rock-salt SnTe (Fm-3m): calculated and measured properties

Electronic dielectric constant. Calculations give 38.1 with BLYP, 53 with HSEsol and 43.8 with DFT-HSE06. Measurements give 46.3 (cubic, 298 K) and 45.

Mean speed of sound. Calculations give 2.45 km/s with r2SCAN+rVV10. In the lab it is 2.066 km/s (polycrystal, 295 K, ultrasonic pulse-echo).

C44. Calculations give 17.7 GPa with PBE0, 16.6 GPa with PBE+D3, 16.49 GPa with DFT-PBE, 15.8 GPa with BEEF-vdW, 14.73 GPa with optB88-vdW, 16.2 GPa with optB86b-vdW, 17.27 GPa with DFT-PBEsol, 15.8 GPa with MS2, 16.09 GPa with SCAN, 15.81 GPa with rev-vdW-DF2, 18.3 GPa with HSEsol, 18.34 GPa with DFT-r2SCAN, 18.3 GPa with r2SCAN+D4 and 18.24 GPa with DFT (LDA). Measurements give 9.7 GPa (rock salt, 293 K), 9.69 GPa (298 K), 11.72 GPa (298 K) and 11.33 GPa (rock salt, 300 K).

Heat capacity at 300 K. Calculations give 51 J/(K mol SnTe) with PBEsol, quasi-harmonic to first order, at constant pressure, with the electrons' part, if any, 50.44 J/(K mol SnTe) with PET-OMAD-S (machine-learned potential), 52.2 J/(K mol SnTe) with r2SCAN+rVV10, quasi-harmonic to first order, at constant pressure, with the electrons' part, if any, 52.2 J/(K mol SnTe) with r2SCAN+rVV10, 50.88 J/(K mol SnTe) with DFT-PBEsol and 50.7 J/(K mol SnTe) with DFT (LDA). Measurements give 51.5 J/(mol K) (heat capacity, 298.15 K) and 12 cal/(mol K) (heat capacity, NaCl type, 300 K).

C11. Calculations give 142 GPa with HSEsol, 126.5 GPa with DFT-r2SCAN, 133 GPa with r2SCAN0, 128 GPa with vdW-DF3-opt2, 132 GPa with MS2, 116.2 GPa with SevenNet-0 (machine-learned potential), 126 GPa with PBE0, 106.9 GPa with PET-OMat-S (machine-learned potential), 139 GPa with OFR2, 131.9 GPa with AM05, 116.9 GPa with DFT-PBE, 138.1 GPa with DFT-PBEsol, 147 GPa with revPBE+D3 and 148 GPa with DFT (LDA). Experiment gives 112.5 GPa (298 K) and 109.3 GPa (298 K).

Density. Calculations give 6.599 g/cm³ with DFT-PBEsol, 6.744 g/cm³ with DFT (LDA), 6.59 g/cm³ with HSEsol, 6.22 g/cm³ with DFT-PBE, 6.45 g/cm³ with r2SCAN+rVV10, 6.055 g/cm³ with rVV10, 6.33 g/cm³ with DFT-r2SCAN, 6.51 g/cm³ with vdW-DF-cx, 6.31 g/cm³ with rev-vdW-DF2, 6.37 g/cm³ with optB86b-vdW, 6.359 g/cm³ with DFT-HSE06 and 6.36 g/cm³ with vdW-DF3-opt2. Measurements give 6.48 g/cm³, 6.45 g/cm³ (cubic), 6.15 g/cm³ (solid at the melting point) and 6.44 g/cm³.

Transverse speed of sound. Calculations give 2.07 km/s with optB88-vdW, 2.106 km/s with rev-vdW-DF2, 2.171 km/s with DFT-PBEsol, 2.102 km/s with PW91, 2.22 km/s with r2SCAN+rVV10, 2.069 km/s with vdW-DF, 2.102 km/s with TPSS, 1.822 km/s with MACE-MPA-0 (machine-learned potential), 2.224 km/s with DFT (LDA), 2.105 km/s with DFT-PBE, 2.202 km/s with DFT-r2SCAN, 1.788 km/s with PET-MAD-S 1.6 (machine-learned potential), 2.153 km/s with AM05 and 1.812 km/s with PET-OMAD-S (machine-learned potential). In the lab it is 1750 m/s, or 1.75 km/s (ultrasonic pulse echo) and 1838 m/s, or 1.838 km/s.

Shear modulus. Calculations give 22.17 GPa with SevenNet-l3i5 (machine-learned potential), 29.92 GPa with r2SCAN+SOC, 31 GPa with DFT-PBEsol, 31.9 GPa with r2SCAN+D3, 30.1 GPa with PBE0, 30.73 GPa with DFT-r2SCAN, 26 GPa with LAK, 27.64 GPa with DFT-PBE, 32 GPa with r2SCAN+rVV10, 27.73 GPa with TPSS, 26.4 GPa with revPBE, 20.09 GPa with PET-MAD-S 1.6 (machine-learned potential), 21.9 GPa with vdW-DF2 and 32.84 GPa with DFT (LDA). In the lab it is 20.8 GPa (isotropic average of measured elastic constants) and 19.7 GPa (ultrasonic pulse echo).

LO phonon. Calculations give 116 cm⁻¹ with DFT-HSE06, 114 cm⁻¹ with HSEsol and 97.7 cm⁻¹ with BLYP. Experiment gives 17 meV, or 137 cm⁻¹ (rock salt, 300 K) and 17.2 meV, or 139 cm⁻¹ (rock salt, 4 K).

Melting point. Calculations give 959.5 K with DFT-PBEsol and 957.4 K with DFT-r2SCAN. In the lab it is 1080 K (halite, maximum melting point) and 1079 K (CRC Handbook value).